First-principles data

cesium iodate (R3m, no. 160), holes by HSE06 with spin–orbit coupling -> thermopower at 300 K for a doping level of 1e+18 cm⁻³ 502 uV/K, thermopower at 300 K for a doping level of 1e+19 cm⁻³ 306 uV/K, thermopower at 300 K for a doping level of 1e+20 cm⁻³ 128 uV/K, thermopower at 300 K for a doping level of 1e+21 cm⁻³ 36 uV/K
TlCdRhCl6 (P312, no. 149), biaxial ε_∥ = -0.5%, (10-10) plane by PET-OMAD-S (machine-learned potential) -> lowest optical phonon frequency at Γ (imaginary shown as negative) 22.34 cm-1
Mg6HfS8 (Fm-3m, no. 225) by r2SCAN+U, scaled to measurement -> Mn²⁺ luminescence energy from r2SCAN+U 1.82 eV
RuPdP (F-43m, no. 216) by DFT (r2SCAN) -> G 88.6 GPa, Young modulus 235 GPa, Poisson's ratio 0.33, ρ_calc 9.23 g/cm3, bulk modulus B 226 GPa, A^U 1.6
Ca2Zn3 (P-3m1, no. 164) by PET-OMat-S (machine-learned potential) -> C44 13.73 GPa, Poisson's ratio (Voigt–Reuss–Hill average) 0.252, longitudinal acoustic velocity (polycrystalline average) 3.743 km/s, transverse acoustic velocity v_T in polycrystalline form 2.156 km/s, Debye temperature from elastic constants 239.0 K
ilmenite-type TiSnO3 (R-3, no. 148), substitutional europium impurity at the tin site (Eu_{Sn}), growth conditions giving the lowest defect formation energy by r2SCAN+rVV10 with HSE06 band edges -> charge-state +1 formation energy (E_F at the VB maximum) 1.15 eV, charge-state 0 formation energy (E_F at the VB maximum) 1.20 eV
Ba2TeSe2 (I4/mmm, no. 139) by r2SCAN and r2SCAN+rVV10 -> static ε_r 17.1
Cr2IrB2 (Immm, no. 71) by DFT (r2SCAN) -> C_abs/V of a small sphere in water (400–700 nm) 10 μm²/μm³, C_abs/V of a small sphere in water (700–1350 nm) 4.5 μm²/μm³
silicon-III by GFN1-xTB (tight binding) -> average volume per atom 20.2 Å³/atom [measured: volume 18.26 Å³/atom (diffraction)]
W3MoSe4S4 (P3m1, no. 156) by r2SCAN+rVV10 -> bulk modulus K 56 GPa
rock salt barium selenide, holes by HSE06 with spin–orbit coupling -> maximum power factor divided by relaxation time at 300 K with a Seebeck coefficient magnitude of at least 100 μV/K 9.3 ×10¹⁰ W/(m K² s)
In2AlSb3 (I-4m2) by r2SCAN with spin–orbit coupling (remark: The undoped crystal's own electrons and holes change the coefficient by 10 μV/K or more up to 10¹⁹ per cm³ at 900 K, and the second set's often at heavier doping and lower temperature too. Those values hang on the gap, and on giving electrons and holes the same relaxation time. r2SCAN usually makes a gap too narrow. HSE06 gives these bands a gap of 0.70 eV) -> S (undoped, 300 K) -608 uV/K, S (undoped, 600 K) -323 uV/K, S (undoped, 900 K) -243 uV/K